tetragonal Pd1 Ta2 Zn2 Zr1 (space group I4mm)
functional: AM05
calculated band-gap energy: 0.00 eV

hexagonal Ga1 Pd1 Zr1 (space group P-6m2)
functional: r2SCAN
real part of the dielectric function at 633 nm: 3.5
imaginary part of the dielectric constant at a wavelength of 633 nm: 14

cubic Al16 Os7 Zr6 (space group Fm-3m)
functional: r2SCAN
C11: 229 GPa
C12: 140 GPa
C44: 113 GPa

La0.25Sc0.75VO4 (space group I41/amd), random alloy
functional: r2SCAN
mean nearest-neighbour La–O distance: 2.47 angstrom
mean nearest-neighbour Sc–O distance: 2.27 angstrom

HgBeS2 (space group Pna21), interstitial S
functional: HSE06
(2+/0) level relative to the valence band maximum: 0.79 eV
(2+/0) level's depth below the conduction band minimum: 1.78 eV

triclinic Co1 Fe8 Pd1 Pt6 (space group P-1)
functional: PBEsol
magnetic moment: 1.65 μB/atom

Ag2CrF8 (space group P-1)
functional: r2SCAN
hole effective mass at 4° from the c axis: 2.0 m_e
m_h* at 22° from [110]: 15 m_e
m_h* at 17° from [1−10]: 21 m_e

rhombohedral Ga4 Hg1 P4 Se1 (space group R3m)
functional: PET-OMat-S (machine-learned potential)
heat of formation: -0.35 eV atom⁻¹

Lu2Ti2O7 (space group C2/m), -3% uniaxial strain along [001]
functional: HSE06+BSE
remark: doubtful
E_B of the lowest-lying direct exciton: 1.078 eV
lowest optically allowed excitonic transition energy: 4.691 eV
refractive index at λ = 589 nm from the Bethe–Salpeter equation: 2.081

LaNb6Sn6 (space group Immm)
functional: r2SCAN
optical absorption per unit volume of a small spherical particle in water between 400 and 700 nm: 13 μm²/μm³
optical absorption per unit volume of a small spherical particle in water between 700 and 1350 nm: 4.8 μm²/μm³

monoclinic Br1 Cd1 F1 (space group P2_1/m)
functional: r²SCAN+rVV10
hull distance: 69 meV/atom
cohesive energy E_c: 2.95 eV atom⁻¹
D_calc: 5.20 g cm⁻³

Ba2Te3 (space group P-1)
functional: r²SCAN+rVV10 shifted to the HSE06 gap
threshold energy for direct absorption of 10 per micrometer: 1.98 eV
photovoltaic efficiency limit of a 0.5 μm film from direct optical transitions: 24.5 %

GeTe2 (space group P21/c), (001) surface
functional: r²SCAN+rVV10
E_surf: 0.13 J m-2

rhombohedral Hg1 Mg1 S1 Se1 (space group R3m)
functional: r²SCAN + spin-orbit coupling
r2SCAN band gap with spin-orbit coupling: 0.70 eV

orthorhombic Na1 Ni1 Se3 U1 (space group Cmcm)
functional: r2SCAN
magnitude of the Ni quadrupole coupling constant: 18.6 MHz
position of the highest-frequency peak in the nickel NQR spectrum: 10.7 MHz

Pd2MnIn (space group P4/mmm)
functional: r2SCAN
Pd-4d N(E_F) per eV per Pd atom: 0.20
Mn-3d N(E_F) per eV per Mn atom: 0.20
In-5s N(E_F) per eV per In atom: 0.085
In-5p N(E_F) per eV per In atom: 0.39

zinc-blende ZnSe (space group F-43m)
functional: r2SCAN
heat of formation: -0.85 eV atom⁻¹
measured: formation enthalpy -170 kJ/mol (at room temperature, by oxide-melt solution calorimetry)

chalcopyrite CuAlSe2
functional: r2SCAN
lowest zone-center optical phonon frequency (negative if imaginary): 64.56 1/cm

tetragonal Ca4 Sb1 Sn1 (space group P4/mmm)
functional: r2SCAN
N(E_F): 0.50 per eV per atom

monoclinic B3 O6 Sb1 (space group C2)
functional: r2SCAN
hull distance: 0.0 meV/atom
cohesive energy E_c: 6.10 eV atom⁻¹
D_calc: 3.76 g cm⁻³
SOC-corrected formation energy: -2.281 eV atom⁻¹

tetragonal Ge1 La1 Rh1 Si2 (space group I4mm)
functional: r2SCAN
La-5d N(E_F) per eV per La atom: 0.28
La-4f N(E_F) per eV per La atom: 0.11
Rh-4d N(E_F) per eV per Rh atom: 0.29
Ge-4s N(E_F) per eV per Ge atom: 0.015
Ge-4p N(E_F) per eV per Ge atom: 0.35
Si-3p N(E_F) per eV per Si atom: 0.18

hexagonal Ga1 Ge1 Sr1 (0001) surface (space group P6_3/mmc), terminated by Sr over Ga and, on the other side, terminated by Ga over Ge
functional: r2SCAN
average surface formation energy: 0.86 J m-2
half the trace of the mean surface stress tensor (tensile positive): 0.6 N/m

alpha-NH4B5O6(OH)4·2H2O
functional: r²SCAN+rVV10
closest H–O contact distance: 0.98 angstrom
closest N–H contact distance: 1.02 angstrom
closest B–O contact distance: 1.36 angstrom

rhombohedral Na2 O6 Ti1 U1 (space group R3)
functional: HSEsol
calculated band-gap energy: 4.19 eV

trigonal As1 Cl6 K1 Ni1 (space group P312)
functional: HSE06
calculated band-gap energy: 3.76 eV

rhombohedral La3 Ni8 Sr1 (space group R3m)
functional: r2SCAN
Sr-4d N(E_F) per eV per Sr atom: 0.25
La-5d N(E_F) per eV per La atom: 0.38
La-4f N(E_F) per eV per La atom: 0.049
Ni-3d N(E_F) per eV per Ni atom: 0.48

pyrite-type SnO2 (100) surface (space group Pa-3), terminated by O over Sn
functional: r2SCAN
E_SS − E_V (filled surface states): 0.73 eV
azimuthally averaged tensile surface stress: 1.2 N/m

LaGaBi2 (space group P6/mmm)
functional: r²SCAN+rVV10
CIELAB lightness L*: 77
colour parameter a*: 3
CIE b*: 4
CIELAB chroma C*: 5

rhombohedral Se1 Te1 Zn2 (space group R3m), N-on-Te substitution, in the growth that favours it most
functional: r²SCAN+rVV10 with HSE06 band edges
defect formation energy at mid-gap: 1.42 eV

Ta3Nb4 (space group I4/mmm), (110) surface, 9.3 Å film
functional: HSE06
calculated band-gap energy: 0.00 eV

La3InO6 (space group R-3)
functional: DD-r²SCANH with spin-orbit coupling
minimum direct energy gap less the fundamental gap with the dielectric-dependent hybrid DD-r²SCANH: 0.09 eV

cubic SrO (100)/tetragonal Zr3GeO8 (001) junction
functional: r²SCAN+rVV10
work of separation: 1.40 J m-2
minimum interfacial distance: 2.17 angstrom
interface dipole Δ: -2.94 eV